Formula & Symmetry & System & Theory & Remark & Result & observed \\
\hline
platinum digermanide/cadmium selenide (000$\bar{1}$) interface & - & - & r2SCAN with HSE06 band edges & this method failed a lab check: a barrier's change between two contacts on one III–V crystal; this method failed a lab check: a barrier's change between two nitrides or other such compounds on Si or Ge & Φ$_{Bn}$ 0.17 eV; Φ$_{Bp}$ 1.24 eV & - \\
Cs2KZrOH5 & I4mm & -0.5% uniaxial strain along [100] & GGA-PBEsol & without LO-TO splitting & top zone-centre optical mode 1448 cm^-1 & - \\
VMoSe$_4$ & Cm & - & r2SCAN+D3(BJ) & - & V-site bond length averaged over the 6 nearest neighbours 2.476 angstrom & - \\
gallium antimonide & - & - & r2SCAN meta-GGA & - & average lattice thermal conductivity at 300 K 38.10 W/m-K; orientation-averaged phonon thermal conductivity at 300 K for isotopically pure material 39.09 W/m-K & thermal conductivity 40 W/(m K) (300 K) \\
sulfur & C2/c & sheared by +4.5% between the [010] and [001] axes & DFT-LDA & doubtful & effective mass of electrons 0.31 m0 & - \\
Sc$_6$MoO$_{12}$ & R$\bar{3}$ & F substituting for O, Wyckoff position 18f (0.03, 0.18, 0.88), at the chemical potential limit most favorable to the defect & r2SCAN with HSE06 band edges & further charges may be stable & defect formation energy with E$_F$ halfway between the VBM and CBM -0.86 eV & - \\
GeSi3 & P-4m2 & - & r2SCAN meta-GGA & - & thermal expansion coefficient along the a axis at 300 K 3.6 ppm/K; thermal expansion coefficient along the b axis at 300 K 3.6 ppm/K; axial thermal expansivity α$_c$ at 300 K 3.7 ppm/K & - \\
Ti$_8$V & I4/mmm & - & PET-OMat-S (machine-learned potential) & without LO-TO splitting & top zone-centre optical mode 221 cm^-1 & - \\
Ca$_2$ScNbO$_6$ & Fm$\bar{3}$m & - & MS-PBEl & - & effective mass of electrons 0.62 m0 & - \\
LiZr$_4$In & Cmmm & - & GGA-PBEsol & without LO-TO splitting & top zone-centre optical mode 362 cm^-1 & - \\
BaSrGaGeN & P2$_1$/m & - & r2SCAN+rVV10 & - & energy above the convex hull 19 meV atom⁻¹; cohesive energy 4.01 eV/atom; ρ 5.12 g/cc & - \\
ordered AgGa$_{2.5}$Al$_{2.5}$ & C2/m & - & r2SCAN meta-GGA & - & reflectance at 450 nm 84 %; reflectance at 550 nm 84 %; reflectance at 633 nm 85 %; reflectance at 650 nm 85 % & - \\
CuAl$_3$N$_2$S$_2$ & P$\bar{4}$m2 & - & optB88-vdW & doubtful: it includes the strain energy of another functional's geometry & E$_f$ -1.18 eV/atom & - \\
Mn16GaGe & C2/m & - & PET-OMat-S (machine-learned potential) & without LO-TO splitting & top zone-centre optical mode 291 cm^-1 & - \\
La(BF$_4$)$_3$ & P6$_3$/m & - & r2SCAN meta-GGA & - & modulus of rigidity 10.1 GPa; elastic modulus (E) 26.0 GPa; Poisson ratio 0.29; ρ 3.13 g/cc; modulus of hydrostatic compression 17.2 GPa; elastic anisotropy (universal index) 3.3 & - \\
delafossite NdCuO$_2$ & - & - & r2SCAN meta-GGA & - & in-plane (ab) electron effective mass 0.62 m0; electron effective mass along the c axis 0.72 m0 & - \\
cubic cadmium telluride (110)/tetragonal Cu$_2$HgGeS$_4$(110) & - & - & r2SCAN+rVV10 with HSE06 band edges & - & VBO (CdTe relative to Cu$_2$HgGeS$_4$) 0.14 eV; CBO (CdTe relative to Cu$_2$HgGeS$_4$) 0.35 eV & - \\
Ca$_6$As$_2$PBr$_3$ & C2/m & - & HSE06 hybrid DFT & - & calculated energy gap 2.18 eV & - \\
Rh$_3$Co$_4$Ni & Pm & - & r2SCAN meta-GGA & - & mean density of states in a window of roughly ±0.2 eV centred on E$_F$ 0.954 states/eV per atom; electron spin polarization in an energy window around E$_F$ -51.19 %; maximum atom-resolved spin moment 2.106 μB & - \\
Ba$_2$ZrSe$_4$ & I4/mmm & - & r2SCAN+rVV10 shifted to the HSE06 gap & - & calculated E$_{onset}$ − E$_g$ 0.32 eV; direct absorption onset at α = 10 μm⁻¹ 2.24 eV; α$_{dir}$(589 nm) 7.4 per μm; ideal solar conversion efficiency of a 0.5 micron thick PV cell without phonon-assisted absorption 19.7 % & - \\
Y$_2$NiSb$_4$ & P$\bar{4}$m2 & - & r2SCAN+rVV10 & - & V/N 24.6 Å^3/atom & - \\
Ca$_2$Rh$_3$CuSb$_4$ & P$\bar{4}$m2 & neutral Sb-site vacancy (site 1 of 3), supercell of 30 atoms & r2SCAN meta-GGA & - & mean density of states in a window of roughly ±0.4 eV centred on E$_F$ 0.572 states/eV per atom & - \\
P63/mmc Cr2AlC(0001) on P-3m1 BaMg2Sb2(0001) & - & - & r2SCAN+rVV10 & - & shortest interatomic distance across the interface 2.72 angstrom; interface dipole Δ 1.63 eV & - \\
cubic YPt$_3$(111) on a cubic LaMg(111) substrate & - & - & r2SCAN+rVV10 & - & work of separation W$_{sep}$ 3.44 J m⁻²; shortest interatomic distance across the interface 2.63 angstrom; ΔΦ (YPt$_3$ relative to LaMg) 0.851 eV & - \\